Calculated properties

Task: estimate the r2SCAN result for Al₃Y₃Ge₂ in Cmcm.
Answer: energy above the ground-state hull 85 meV per atom, E_coh per atom 4.51 eV atom⁻¹, total DOS at the Fermi energy 0.39 per eV per atom, bare Sommerfeld coefficient 7.36 mJ/(mol K²) and theoretical density 4.65 g cm⁻³

Task: estimate the r2SCAN+rVV10 result for PtSrSb in P6₃/mmc.
Answer: energy above the ground-state hull 17 meV per atom, E_coh per atom 4.67 eV atom⁻¹, total DOS at the Fermi energy 0.80 per eV per atom, bare Sommerfeld coefficient 5.67 mJ/(mol K²), theoretical density 8.37 g cm⁻³ and E_form (SOC) -1.021 eV atom⁻¹

Q: What does PBEsol+DMFT give for Nb₂Hf₂C₃ in C2/m?
A: The electronic specific heat coefficient is 5.306 mJ/(mol K²).

Q: What does r2SCAN give for Ba3Sr3NbO8 in R-3m?
A: The constant-volume heat capacity at 50 K is 92 J/(mol K), the constant-volume heat capacity at 100 K is 190 J/(mol K), the constant-volume heat capacity at 200 K is 292 J/(mol K), the constant-volume heat capacity at 298 K is 332 J/(mol K), the constant-volume heat capacity at 600 K is 362 J/(mol K) and the constant-volume heat capacity at 1000 K is 369 J/(mol K).

Q: What does PBEsol give for Al₃Ru₄Ge in Im3̄m?
A: The average linear CTE at 300 K is 8.410 ppm/°C, the macroscopic Grüneisen parameter at 300 K is 2.022, the C_p at 300 K is 185.36 J/(mol K) and the entropy at 298.15 K is 209.92 J/(mol K).

Q: What does r2SCAN+rVV10 give for Rb3Ce2ThTe6 in C2/m?
A: The energy above the ground-state hull is 12 meV per atom, the E_coh per atom is 4.28 eV atom⁻¹, the total DOS at the Fermi energy is 0.77 per eV per atom, the bare Sommerfeld coefficient is 21.7 mJ/(mol K²), the theoretical density is 5.40 g cm⁻³ and the E_form (SOC) is -1.563 eV atom⁻¹.

Task: estimate the r2SCAN result for ZrScS₂ in R3m.
Answer: energy above the ground-state hull 104 meV per atom, E_coh per atom 5.79 eV atom⁻¹, total DOS at the Fermi energy 0.69 per eV per atom, bare Sommerfeld coefficient 6.52 mJ/(mol K²) and theoretical density 4.67 g cm⁻³

Task: estimate the r2SCAN result for NiTi₂Si₂ in C2/m.
Answer: energy above the ground-state hull 32 meV per atom, E_coh per atom 5.48 eV atom⁻¹, total DOS at the Fermi energy 0.67 per eV per atom, bare Sommerfeld coefficient 7.85 mJ/(mol K²) and theoretical density 5.06 g cm⁻³

Q: What does PBEsol+DMFT give for Pt₄Pd₃Co₂ in C2/m?
A: The electronic specific heat coefficient is 155.97 mJ/(mol K²).

Task: estimate the PBEsol+DMFT result for NiAs-type niobium(II) sulfide (NbS) (-2.25% uniaxial strain along [11-20]).
Answer: electronic specific heat coefficient 3.910 mJ/(mol K²)

Q: What does r2SCAN give for Ir₃Rh₃W₂ in P6̄m2?
A: The energy above the ground-state hull is 0.0 meV per atom, the E_coh per atom is 7.04 eV atom⁻¹, the total DOS at the Fermi energy is 0.67 per eV per atom, the bare Sommerfeld coefficient is 12.56 mJ/(mol K²), the theoretical density is 18.26 g cm⁻³ and the E_form (SOC) is -0.332 eV atom⁻¹.

Q: What does r2SCAN give for Ga₂RhMgBa in P4/mmm?
A: The energy above the ground-state hull is 45 meV per atom, the E_coh per atom is 3.51 eV atom⁻¹, the total DOS at the Fermi energy is 0.52 per eV per atom, the bare Sommerfeld coefficient is 6.10 mJ/(mol K²) and the theoretical density is 5.70 g cm⁻³.

Q: What does r2SCAN give for CdPd₂Zr in Fm3̄m?
A: The energy above the ground-state hull is 3 meV per atom, the E_coh per atom is 4.36 eV atom⁻¹, the total DOS at the Fermi energy is 0.61 per eV per atom, the bare Sommerfeld coefficient is 5.76 mJ/(mol K²) and the theoretical density is 9.83 g cm⁻³.

Q: What does r2SCAN give for Zn₄Pt₄Pd₅ in I4/m?
A: The energy above the ground-state hull is 32 meV per atom, the E_coh per atom is 4.19 eV atom⁻¹, the total DOS at the Fermi energy is 0.54 per eV per atom, the bare Sommerfeld coefficient is 16.6 mJ/(mol K²), the theoretical density is 13.89 g cm⁻³ and the E_form (SOC) is -0.397 eV atom⁻¹.

Task: estimate the r2SCAN result for Ir₃MnCa₂ in R3̄m.
Answer: energy above the ground-state hull 0.0 meV per atom, E_coh per atom 5.29 eV atom⁻¹, total DOS at the Fermi energy 0.75 per eV per atom, bare Sommerfeld coefficient 10.56 mJ/(mol K²), theoretical density 11.05 g cm⁻³ and E_form (SOC) -0.501 eV atom⁻¹

Q: What does a learned potential, quasi-harmonic to first order, at constant pressure, without any electrons' part, on a structure that the potential relaxed and DFT didn't give for sulvanite Cu3NbS4 in P-43m?
A: The MLIP-predicted specific heat at constant pressure at 300 K is 180.8 J/(mol K).

Task: estimate the PBEsol result for cubic ruthenium diselenide (RuSe2).
Answer: average linear CTE at 300 K 6.931 ppm/°C, macroscopic Grüneisen parameter at 300 K 1.532, C_p at 300 K 69.12 J/(mol K) and entropy at 298.15 K 80.34 J/(mol K)
As measured, it has a linear thermal expansion coefficient of 8.87 10⁻⁶/K (powder, 298 K, X-ray diffraction), a heat capacity of 69.87 J/(mol K) (298.15 K, adiabatic calorimetry) and a standard entropy of 80.07 J/(mol K) (298.15 K, adiabatic calorimetry from 5 K).

Task: estimate the r2SCAN result for Ni₉Zr₂La in R3̄m.
Answer: energy above the ground-state hull 38 meV per atom, E_coh per atom 5.11 eV atom⁻¹, total DOS at the Fermi energy 0.80 per eV per atom, bare Sommerfeld coefficient 22.7 mJ/(mol K²) and theoretical density 8.57 g cm⁻³

Task: estimate the r2SCAN result for 6H-perovskite Ru₂HoBa₃O₉.
Answer: vibrational entropy S_vib at T = 50 K 38 J/(mol K), vibrational entropy S_vib at T = 100 K 117 J/(mol K), vibrational entropy S_vib at T = 200 K 262 J/(mol K), vibrational entropy S_vib at T = 298 K 375 J/(mol K), vibrational entropy S_vib at T = 600 K 609 J/(mol K) and vibrational entropy S_vib at T = 1000 K 794 J/(mol K)

Task: estimate the r2SCAN result for SnNiGe in Pnma.
Answer: energy above the ground-state hull 88 meV per atom, E_coh per atom 4.02 eV atom⁻¹, total DOS at the Fermi energy 0.37 per eV per atom, bare Sommerfeld coefficient 2.64 mJ/(mol K²), theoretical density 7.80 g cm⁻³ and E_form (SOC) -0.086 eV atom⁻¹

Q: What does r2SCAN give for Pb2CuPuS5 in Cmc21?
A: The energy above the ground-state hull is 65 meV per atom, the E_coh per atom is 3.97 eV atom⁻¹, the total DOS at the Fermi energy is 0.40 per eV per atom, the bare Sommerfeld coefficient is 8.46 mJ/(mol K²), the theoretical density is 6.92 g cm⁻³ and the E_form (SOC) is -0.865 eV atom⁻¹.

Q: What does PBEsol+DMFT give for TaNb2S3Se3 in P3m1?
A: The electronic specific heat coefficient is 15.156 mJ/(mol K²).

Task: estimate the r2SCAN+rVV10 result for BiY₂P in R3̄m.
Answer: energy above the ground-state hull 48 meV per atom, E_coh per atom 5.16 eV atom⁻¹, total DOS at the Fermi energy 0.16 per eV per atom, bare Sommerfeld coefficient 1.48 mJ/(mol K²), theoretical density 6.53 g cm⁻³ and E_form (SOC) -1.464 eV atom⁻¹

Q: What does r2SCAN give for Ni2TiIn in Fm-3m?
A: The energy above the ground-state hull is 22 meV per atom, the E_coh per atom is 4.47 eV atom⁻¹, the total DOS at the Fermi energy is 0.87 per eV per atom, the bare Sommerfeld coefficient is 8.16 mJ/(mol K²) and the theoretical density is 8.33 g cm⁻³.